Computed values

## SrCaRh4 (F-43m, No. 216)
r2SCAN with the coupling to phonons results
electronic heat capacity coefficient γ_el (r2SCAN functional): 58.02 mJ/(mol K²)

## LiSc4Ru3 (P4/mmm, No. 123)
DFT (r2SCAN) results
density: 5.60 g/cm3
cohesive energy (E_coh): 5.06 eV per atom
total density of states (TDOS) at E_F: 0.56 per eV per atom

## Li4CdAs2 (R3m)
r2SCAN+rVV10 results
mean atomic volume: 16.7 Å³/atom

## La2LuAlO6 (C2/m, No. 12)
DFT (r2SCAN) results
density: 7.50 g/cm3
formation energy with respect to competing phases: 56 meV/atom
cohesive energy (E_coh): 6.93 eV per atom

## Heusler ScPd2Al
LDA (VWN) results
electronic density of states near the Fermi level (within about 0.2 eV): 0.474 states/eV per atom
Fermi velocity averaged over the Fermi surface: 6.344 10⁵ m/s

## ordered Zr0.5Hf0.5C (P4/mmm, No. 123)
PET-OMat-S (machine-learned potential) results
C44: 148.6 GPa
Hill-averaged Poisson ratio: 0.215
polycrystalline longitudinal elastic wave velocity v_l: 6.822 km s⁻¹
polycrystalline transverse sound velocity: 4.111 km s⁻¹
Θ_D (elastic): 578.7 K

## ScAgSn (F-43m)
DFT (r2SCAN) results
mean atomic volume: 22.7 Å³/atom
measured: ScAgSn (P-62m): volume = 20.94 Å³/atom (293 K, diffraction)

## Ge_(1−x)Si_x (x = 10%) co-doped with 10^20.45 cm⁻³ Ga and 10^20 cm⁻³ Sb and grown at 900 °C
HSE (25% exact exchange in Si, 33% in Ge) results
acceptor transition level relative to the VBM: 0.0140 eV

## Na2HgF2 (I4/mmm)
r2SCAN+rVV10 results
density: 5.80 g/cm3
formation energy with respect to competing phases: 124 meV/atom
cohesive energy (E_coh): 3.22 eV per atom
total density of states (TDOS) at E_F: 0.05 per eV per atom

## Ni7O8 (Fm-3m, No. 225), species: O2
r2SCAN+U results
ΔE for O2 release: 0.45 eV per molecule
weight fraction released as O2 in the first step: 3.0 %

## γ′-Fe4C (Pm-3m)
DFT (r2SCAN) results
max. atomic moment: 3.20 μ_B
magnetization: 2.25 T
absolute value of the spin polarization at E_F: 66 %

## Rb2PdC2 (P-3m1, No. 164)
r2SCAN+rVV10 results
mean atomic volume: 25.8 Å³/atom
measured: volume = 26.30 Å³/atom (diffraction)